DFT results

| Formula | Space group | Case | Method | Remark | Result | lab value |
|---|---|---|---|---|---|---|
| monoclinic Li₃Sc₂(PO₄)₃ | - | - | r2SCAN shifted to the HSE06 gap | - | long-wavelength index of refraction 1.62; optical dielectric constant 2.64; optical constant n at 589 nm 1.64; birefringence in the long-wavelength limit 0.013; optical birefringence at 589 nm 0.014; V_d 61 | - |
| Si2N2O | Cmc21 | Al on Si's site next to a vacancy of O | HSE06 | - | complex binding energy (Al_{Si}⁻ + Vac_{O}²⁺ → (Al_{Si}-Vac_{O})⁺, positive means attraction) 1.97 eV; complex binding energy (Al_{Si}⁻ + Vac_{O}⁰ → (Al_{Si}-Vac_{O})⁻, positive means attraction) 0.38 eV | - |
| ErRh₄B₄ (erbium rhodium boride) | I4₁/acd | - | r2SCAN | - | V/N 12 A^3/atom | volume = 11.45 Å³/atom (diffraction) |
| chromatite (calcium chromate) | - | - | r2SCAN+U | - | static relative permittivity 8 | - |
| Ca-Au-Ga compound Ca₂Au₆Ga | P-3m1 | - | r2SCAN | - | plasma energy ħω_p 5.44 eV; Fermi velocity v_F (rms) 7.85 ×10⁵ m/s; ρλ 14.3 ×10⁻¹⁶ Ω m²; lowest Drude plasma frequency 4.53 eV; max. plasma freq. 5.84 eV; figure of merit ρλ along the optimal transport axis 12.7 ×10⁻¹⁶ Ω m² | - |
| YSiS₃ | P2₁/c | - | r2SCAN | - | single-crystal elastic constant C46 3.0 GPa | - |
| 1T-vanadium ditelluride | P-3m1 | - | r2SCAN+rVV10 | - | total magnetic moment per atom 0.4 μ_B/atom | - |
| kesterite copper zinc germanium selenide | - | - | HSE06 + SOC | - | Seebeck coefficient at zero doping and T = 600 K -534 μV/K; Seebeck coefficient at zero doping and T = 900 K -308 μV/K | - |
| Ti-Ag-Au compound TiAgAu | P4/nmm | - | r2SCAN | - | interband contribution to ε_2 at 0.5 eV 46; interband contribution to ε_2 at 0.75 eV 38; interband contribution to ε_2 at 1 eV 37; interband contribution to ε_2 at 1.25 eV 32; interband contribution to ε_2 at 1.5 eV 37; interband contribution to ε_2 at 2 eV 21 | - |
| Sr2(CN2)Cl2 | C2/m | - | r2SCAN | - | bulk modulus 46 GPa | - |
| α-arsenic telluride | - | self-trapped electron | r2SCAN+rVV10 | no self-trapped carrier was found | energy gain upon self-trapping 0.00 eV | - |
| Sn3Ge3S2Se2Te2 | Pmn21 | 2 + 2 superlattice | r2SCAN | - | V/N 27 A^3/atom | - |
| Ge (germanium) | I4/mmm | - | r2SCAN | - | interband contribution to ε_2 at 0.5 eV 1.9; interband contribution to ε_2 at 0.75 eV 2.3; interband contribution to ε_2 at 1 eV 2.2; interband contribution to ε_2 at 1.25 eV 2.2; interband contribution to ε_2 at 1.5 eV 2.7; interband contribution to ε_2 at 2 eV 5.3 | - |
| potassium protactinium uranium oxide K₄Pa₃UO₁₂ | Im-3m | - | r2SCAN | - | valence-band separation E_v1 − E_v2 within the VBM spin channel 1.71 eV; E_VBM − E_VBM(opposite spin) 1.66 eV | - |
| Sr-Pt-Ag compound Sr₅Pt₂Ag | I4/mcm | - | r2SCAN | - | V_zz(Ag) -4.92 ×10²¹ V/m²; Ag-site field-gradient asymmetry parameter 0.00 | - |
| barium hafnium oxide Ba₂Hf₇O₁₆ | R-3 | at a temperature of 600 K | r2SCAN | - | frequency ω at which the normalized cumulative κ_L reaches 50% 63 cm^-1; frequency ω at which the normalized cumulative κ_L reaches 90% 172 cm^-1 | - |
| ScMg6Ag | P-6m2 | - | r2SCAN | - | V/N 22 A^3/atom | - |
| C₁₇H₁₈N₂O₃ | P-1 | - | r2SCAN+rVV10 shifted to the HSE06 gap | - | refractive index for 589 nm light polarised at an angle of 36° to the b-axis 1.61; principal refractive index at 589 nm (10° from a) 1.88; refractive index at 589 nm at 34° to the c axis 2.24 | - |
| C₁₈H₁₈Eu₂N₂O₂₂ | P-1 | - | r2SCAN+rVV10 | - | m_e* at 3° from b 9.3 m_e | - |
| strontium neodymium gallium oxide SrNdGaO₄ | Cmcm | - | rev-vdW-DF2 | - | mass density 6.60 g/cm^3; E_compound − E_competing phases 28 meV per atom | - |
| lanthanum nickel antimonide La₄Ni₃Sb₈ | P-4m2 | - | r2SCAN+rVV10 | - | 400–700 nm absorption cross section per volume of a sphere in water in the small-particle limit 20 μm²/μm³; 700–1350 nm absorption cross section per volume of a sphere in water in the small-particle limit 6.1 μm²/μm³ | - |
| nickel platinum germanide Ni₁₂Pt₂Ge₇ | P-6 | - | r2SCAN | - | ΔH_f -0.2 eV/atom | - |
| platinum gold telluride PtAuTe₄ | C2/m | - | r2SCAN+rVV10 | - | V/N 26 A^3/atom | - |
| Al₂GeO₄ | Ama2 | electrons | r2SCAN + SOC | - | peak thermoelectric power factor per relaxation time at 300 K for a thermopower magnitude of 100 μV/K or more 13 ×10¹⁰ W/(m K² s) | - |
| USbTe | P4/nmm | - | HSE03 | - | calculated energy gap 0.0 eV | band gap = 0 eV (a metal, no gap) |
| strontium cadmium antimonide Sr₂CdSb₂ | Cmc2₁ | in the Ba₂CdSb₂ lattice | mTASK | - | calculated energy gap 1.5 eV | - |
| LaAu10Al2 | Fmmm | - | r2SCAN | - | ε_1 at 633 nm -15; imaginary permittivity ε″ at 633 nm 18 | - |
| C₈H₁₆CuN₈Pt | P-1 | - | r2SCAN+rVV10 | - | copper 3d occupation number per atom 9.3; occupied Cu 3d band centre relative to the VBM -2.22 eV; platinum 5d occupation number per atom 8.6; occupied Pt 5d band centre relative to the VBM -3.52 eV; carbon 2p occupation number per atom 2.7; occupied C 2p band centre relative to the VBM -5.29 eV | - |
| Ba-Pd-Cu-Ga compound BaPdCuGa | R3m | - | r2SCAN | - | V/N 23 A^3/atom | - |
| hexagonal La2O3 | P-3m1 | - | optB86b-vdW | - | ΔH_f -3.6 eV/atom | formation enthalpy = -1793.7 kJ/mol, or -3.7181 eV/atom (A-type, 298 K) |
| Nb₂Hf₂GeSi | P4mm | in the Nb₂Ti₂GeSi lattice | PBEsol | - | lowest ω_opt(Γ) (< 0 if imaginary) 117.3 cm^-1 | - |
| KCaMnCl5 | C2/c | - | r2SCAN+U+rVV10 | - | saturation magnetization 0.25 T | - |